First-principles data

RuPt4NiSi4 in Amm2, uniaxially strained by +0.5% along [100] | DFT-PBEsol | density of states within about 0.2 eV of the Fermi level 0.471 states/eV per atom | energy relative to the unstrained cell 0.205 meV/atom | uniaxial stress, positive in tension 0.958 GPa
Hf9Mo4P in P63/mmc | DFT (r2SCAN) | volume 19.8 Å³ per atom
Na3As in Pm-3m | DFT (LDA) (remark: doubtful: the gap is so narrow that the bands may be inverted) | hole mass (harmonic mean over directions) 1.199 m_e
CsAg4GaSnAs4Se12 in I-4 | hybrid DFT (HSE06) | theoretical least direct gap 1.68 eV | theoretical band gap with spin-orbit coupling 1.58 eV
V3Sb(100) (Pm-3n) grown on SrSiO3(100) (C2/c) | r2SCAN+rVV10 | shortest distance across 1.90 Å | interface dipole 1.35 eV
Sr2ZrNbO6 in C2/m | DFT (r2SCAN) | root-mean-square Fermi velocity 4.66 10⁵ m/s | plasma frequency along a 3.28 eV | plasma frequency along b 3.36 eV | plasma frequency along c 3.14 eV
Ag2Al2Te3Se in C2, (110) surface, ending in Ag over Te, from the bulk band edges | r2SCAN+rVV10 | surface ionization energy 5.35 eV
C7H3ClN2O2 in P-1, uniaxially strained by +0.8% along [010] | r2SCAN+D3(BJ) | volume 12.2 Å³ per atom [measured: unstrained C7H3ClN2O2 (P-1): volume 12.91 Å³/atom (294 K, diffraction)]
Ag3NbTe2Se2 in Cmm2 | r2SCAN and r2SCAN+rVV10 (remark: signs depend on the cell's orientation) | Pockels coefficient (r51) 1.16 pm/V | Pockels coefficient (r33) -0.59 pm/V | Pockels coefficient (r13) 0.31 pm/V | Pockels coefficient (r23) -0.18 pm/V | Pockels coefficient (r42) 0.05 pm/V
ZrGeO4 in I41/amd, (101) surface, ending in Zr over 2 O, from the bulk band edges | hybrid DFT (HSE06) | surface ionization energy 7.47 eV
Na5HfAs3 in P21/c | r2SCAN shifted to the HSE06 gap | refractive index at 589 nm (at 21° from c) 2.99 | refractive index at 589 nm (at 52° from a) 3.10 | refractive index at 589 nm (along b) 3.65
In3AlNAs3 in Pmm2, at 2 GPa | PET-OMat-S (machine-learned potential) | lowest optical phonon at the zone centre (negative if imaginary) 34.50 cm⁻¹
KZnAs in P-6m2 | r2SCAN and r2SCAN+rVV10 | refractive indices for light polarised (across c) 3.215 | refractive indices for light polarised (along c) 2.015
BaF2(111) (Fm-3m)/Zn2SiO4(21-31) (R-3) heterojunction | r2SCAN+rVV10 with HSE06 band edges | valence offset (film less substrate) -2.16 eV | conduction offset (film less substrate) 1.82 eV
monolayer MgI2 stacked on monolayer PbFI | r2SCAN+rVV10 | binding energy 9.01 meV/Å² | spacing 3.82 Å | interface dipole -0.0428 eV
CeIrI in P-3m1 | r2SCAN+rVV10 | plasma frequency 0.74 eV | rms Fermi velocity 1.46 ×10⁵ m/s | resistivity times mean free path 152 ×10⁻¹⁶ Ω m² | lowest plasma frequency 0.26 eV | highest plasma frequency 0.88 eV | resistivity times mean free path along best axis 106 ×10⁻¹⁶ Ω m²